Ca2Cu2I [#187] was studied in phonons alone in PBEsol, at 300 K, where its mean free path of electrons at 300 K equals 10.8 nm.
stishovite (silicon dioxide) was studied in PBEsol, where its lowest optical phonon at the zone centre (negative if imaginary) equals 216.7 cm⁻¹, its mean lattice thermal conductivity at 300 K equals 82.84 W/(m K), its lattice thermal conductivity across the c axis at 300 K equals 64.79 W/(m K), its lattice thermal conductivity along the c axis at 300 K equals 119.0 W/(m K) and its mean lattice thermal conductivity at 300 K with a single isotope of each element equals 84.70 W/(m K). Measurements on it find a thermal conductivity of 80 W/(m K) (single crystal, 295 K, time-domain thermoreflectance).
CsNb6I11 [#182] was studied in r2SCAN+rVV10, where its calculated band gap equals 0.66 eV.
cubic magnesium stannide (at 2 GPa) was studied in PBE, where its calculated band gap equals 0.00 eV. Experimentally, Mg2Sn (antifluorite, Fm-3m) at ambient pressure has a band gap of 0.21 eV (298 K).
Within rev-vdW-DF2, B2PSb [R3m] (+3% biaxial strain in the (0001) plane) (remark: without LO-TO splitting) is found to have a highest zone-center phonon of 728 cm-1.
MnFe4Al2Si [#123] was studied in PBEsol, where its largest atomic moment equals 2.04 μB, its magnetisation equals 0.00 T, its size of the spin polarisation at Fermi level equals 0.0 % and its lead of parallel spins over the best other order equals -51 meV per magnetic atom.
Ba2Be(PO4)2 [#7] was studied in r2SCAN, where its calculated least direct gap equals 5.37 eV.
TiAl2 [#164] was studied in PBEsol, where its volume equals 16.3 Å³/atom. As measured, TiAl2 (Cmmm) has a volume of 16.09 Å³/atom (diffraction).
IrTeCl [#194] was studied in HSE06, where its calculated least direct gap equals 2.49 eV.
BN [P-6m2] (-3% biaxial strain in the (0001) plane, other dimensions held) was studied in GW (G0W0@PBE), where its calculated smallest direct gap equals 6.458 eV. Experimentally, BN (hexagonal (layered), P63/mmc) has a smallest direct gap of 6.42 eV (film, 300 K, photocurrent excitation spectroscopy).
cubic sodium niobium oxide was studied in PBE, where its bulk modulus equals 182 GPa. Measurements on NaNbO3 (Pbcm) find a bulk modulus of 157.5 GPa (298 K).
Within r2SCAN, NaCu3Se2 [#12] is found to have a density of 5.64 g/cm³, an energy above competing phases of 30 meV/atom and a cohesive energy of 3.42 eV/atom.
AlB [#194] was studied in r2SCANh, where its density equals 2.96 g/cm³.
Within r2SCAN, Y8Co2Zn7 [#10] is found to have a formation energy of -0.29 eV/atom.
TlLuMg3S5 [#10] was studied in r2SCAN+rVV10, where its volume equals 20.3 Å³/atom.
Within LDA, a sheet of TiOBr [Pmmn] (2 layers) (remark: doubtful) is found to have a cleavage energy of 0.17 J/m2.
ordered Ge0.25Si0.75 [#156] (-1% uniaxial strain along [0001]) was studied in PET-OMAD-S (machine-learned potential), where its volume equals 20.5 Å³/atom.
ScPd2Al [#194] was studied in r2SCAN, where its formation energy equals -0.92 eV/atom.
lithium metavanadate (LiVO3) [#161] was studied in r2SCAN, where its formation energy equals -2.50 eV/atom.
Within r2SCAN, Cs2BiH [Cmcm] is found to have a formation energy of -0.39 eV/atom.
Within LDA, RhCuIn2 [#123] is found to have a density of states within about 0.2 eV of the Fermi level of 0.462 states/eV per atom and a mean Fermi velocity of 5.678 10⁵ m/s.
Within r2SCAN, SrHgO2 [R-3m] (-1.5% biaxial strain in the (0001) plane) is found to have a lattice constant a of 3.783 Å, a lattice constant c of 19.33 Å, a density of 6.661 g/cm³, a mean distance to the nearest neighbour of 2.114 Å, a shortest distance from Sr to its first shell of neighbours of 2.511 Å and a longest distance from Sr to its first shell of neighbours of 2.511 Å.
TiSnO4 [#65] was studied in PBEsol, where its mean electronic relative permittivity equals 5.802 and its long-wavelength refractive index (mean over directions) equals 2.409.
Within r2SCAN, Ni2CuIn4Ga [R-3m] (no spin) is found to have a bulk modulus of 99 GPa.
A two-dimensional structure of lead(II) selenide (PbSe) (two layers, parallel, Pb over a hollow) was studied in LDA (remark: doubtful), where its electron affinity equals 5.82 eV.
Within HSE06, Zn2Te3O8 [C2/c] is found to have a volume of 15.2 Å³/atom. In the lab, it shows a volume of 14.82 Å³/atom (diffraction).
CsCr2F5 [C2/c] was studied in r2SCAN+U, where its density equals 4.11 g/cm³.
inverse perovskite lithium barium fluoride (+3% uniaxial strain along [001]) was studied in LDA, where its energy relative to the unstrained cell equals 4.563 meV/atom and its uniaxial stress, positive in tension equals 4.013 GPa.
Within r2SCAN, MnCo3N [#221] is found to have a density of 7.76 g/cm³, an energy above competing phases of 86 meV/atom, a cohesive energy of 4.59 eV/atom and a states at Fermi level of 0.22 per eV per atom.
Within PET-OMat-S (machine-learned potential), beryllium carbide (Be2C) [#225] (-1.5% biaxial strain in the (001) plane) is found to have a mean lattice thermal conductivity at 300 K of 123.4 W/(m K), a lattice thermal conductivity across the c axis at 300 K of 121.8 W/(m K), a lattice thermal conductivity along the c axis at 300 K of 126.7 W/(m K) and a mean lattice thermal conductivity at 300 K with a single isotope of each element of 125.4 W/(m K). In experiments on unstrained Be2C (Fm-3m), the thermal conductivity is 20.9 W/(m K) (ceramic, 293 to 697 K, hot-pressed or sintered). In experiments on unstrained Be2C (cubic, Fm-3m), the thermal conductivity is 21 W/(m K) (293 K).
CsOH [Cmc21] was studied in HSE06, where its calculated least direct gap equals 5.43 eV.
rock-salt CaSe [Fm-3m] was studied in PBE, where its electron effective mass equals 0.38 m_e.